According to r2SCAN, Ba4 Pd1 Pt3 (Pmm2) has a plasma frequency of 0.93 eV, a root-mean-square Fermi velocity of 3.73 ×10⁵ m/s, a product of electrical resistivity ρ and carrier mean free path λ of 230 ×10⁻¹⁶ Ω m², a minimum unscreened plasma frequency of 0.73 eV, a maximum plasma energy ħω_p of 1.19 eV and a ρλ product along the best axis of 151 ×10⁻¹⁶ Ω m².

According to r2SCAN+U, a (0001) slab of Co1 Cu1 O3 (R-3) (Cu-terminated, with 3 O beneath) has a surface relaxation Δz of the outer Cu atoms (relative to the slab center, outward positive) of -0.51 angstrom.

According to r2SCAN, diffusion of interstitial nickel in zincblende boron monoarsenide (neutral charge state) (remark: this method missed its lab check) has an energy barrier for migration in three dimensions of 1.08 eV.

Experiment gives Ni1 Pr1 (Cmcm) a volume of 22.06 Å³/atom (diffraction). According to BEEF-vdW, Ni1 Pr1 (Cmcm) has a mean atomic volume of 22.9 A^3/atom.

According to r2SCAN, In1 Na2 Pt3 (R-3m) has a real relative permittivity (n² − k²) at 633 nm of -6.2 and an imaginary part of the dielectric function at 633 nm of 15.

At the r2SCAN+rVV10 level, amorphous 44.9La2O3–44.9HfO2–10.1SiO2 (mol%) (remark: a learned potential made the glass) shows a density of 6.960 g cm⁻³, a Young's modulus of 89.426 GPa, an average coordination number of the cations of 6.401, an average bond length d_avg of 2.333 angstrom and a formation energy relative to the pure elements of -3.705 eV/atom.

At the r2SCAN level, Ga1 Mg2 N4 Ta1 (Pmn21) shows an elastic constant C11 of 272 GPa, an elastic constant C12 of 111 GPa, an elastic constant C13 of 104 GPa, an elastic constant C22 of 253 GPa, an elastic constant C23 of 103 GPa and an elastic constant C33 of 197 GPa.

According to r2SCAN, Co1 Y2 Zn1 (Amm2) has a ⟨V_Bader⟩(Y) of 18.1 Å3, a ⟨V_Bader⟩(Co) of 26.6 Å3 and a ⟨V_Bader⟩(Zn) of 25.2 Å3.